According to PET-OMAD-S (machine-learned potential), HfSc<sub>3</sub>N<sub>4</sub> (space group Pm-3m) has a volume of 11.1 Å^3/atom. At the r²SCAN+U level, MgVO3 (space group P-1) shows a volume of 10.0 Å^3/atom. In experiments on MgVO3 (Cmmm), the volume is 13.88 Å³/atom (diffraction). At the r²SCAN+rVV10 level, YSb (space group P6<sub>3</sub>/mmc) shows a density of 5.96 g/cc, a ΔE vs. competing phases of 200 meV per atom, a cohesive energy (E<sub>coh</sub>) of 4.77 eV per atom and a total DOS at the Fermi energy of 0.26 per eV per atom. Measurements on YSb (Fm-3m) find a cohesive energy of 911 kJ/mol (heats of formation). Measurements on YSb (cubic, Fm-3m) find a density of 5.97 g/cm³. At the r²SCAN level, Ta<sub>2</sub>MoRe (space group Fm-3m) shows a r2SCAN electron-phonon resistivity at 300 K in the lowest-resistivity direction of 4.52 micro-ohm cm, a resistivity ratio of the least conductive to the most conductive direction at the r2SCAN level of 1, a phonon contribution to the resistivity at 77 K (Ziman formula, r2SCAN meta-GGA) of 0.58 micro-ohm cm, a temperature coefficient of the phonon-limited resistivity at 300 K in r2SCAN of 0.372 % per K, a τ<sub>Drude</sub> (300 K, r2SCAN) of 21.5 fs and a plasma energy ħω_p (r2SCAN) of 7.09 eV. At the r²SCAN level, FeCoGa<sub>2</sub> (space group Fm-3m) (ISPIN = 1) shows a density of 9.14 g/cc, a cohesive energy (E<sub>coh</sub>) of 3.77 eV per atom and a total DOS at the Fermi energy of 0.392 per eV per atom. According to PBEsol, LaZnAl<sub>3</sub> (space group I4mm) has a room-temperature resistivity of 25.0 micro-ohm cm. According to PBE, InAsO<sub>4</sub> (space group Cmcm) has a hole effective mass in the heaviest direction of 4.96 m_e, a hole density-of-states effective mass of 2.35 m_e, a vertical energy spacing from the valence band edge to the next band below of 0.48 eV and a minimum energy spacing between the highest and second-highest valence bands near the band edge of 0.23 eV. According to PBE, MoSiC<sub>2</sub> (space group P6<sub>3</sub>mc) has a DOS near E<sub>F</sub> (about ±0.2 eV) of 0.343 states/eV per atom. According to r²SCAN, Hg<sub>2</sub>S (space group Pn-3m) has a volume of 37.1 Å^3/atom. According to r²SCAN, K<sub>2</sub>ZnTe<sub>2</sub> (space group Imm2) has a density of 3.60 g/cc, a ΔE vs. competing phases of 102 meV per atom and a cohesive energy (E<sub>coh</sub>) of 2.49 eV per atom. At the PBE+D3(BJ) level, WMo3S8 (space group Pm) shows an orientationally averaged effective hole mass (harmonic average) of 0.673 m_e. According to PBE, Y<sub>3</sub>CH<sub>2</sub>Cl<sub>2</sub> (space group P3m1) has a volume of 19.3 Å^3/atom. According to r²SCAN+rVV10, LiBeBr<sub>3</sub> (space group C222<sub>1</sub>) has a static ε<sub>r</sub> of 4.7. According to r²SCAN, NaInGe<sub>2</sub>O<sub>6</sub> pyroxene has a calculated E<sub>g</sub> (direct) of 3.46 eV. According to r²SCAN+rVV10, Hg<sub>2</sub>O (space group C2/c) has an enthalpy of formation of -0.29 eV per atom. According to r²SCAN+rVV10, SrBi<sub>2</sub>O<sub>4</sub> (space group C2/m) has a density of 7.61 g/cc, a ΔE vs. competing phases of -24 meV per atom and a cohesive energy (E<sub>coh</sub>) of 4.54 eV per atom. In the lab, it shows a density of 7.392 g/cm³ (from XRD lattice parameters).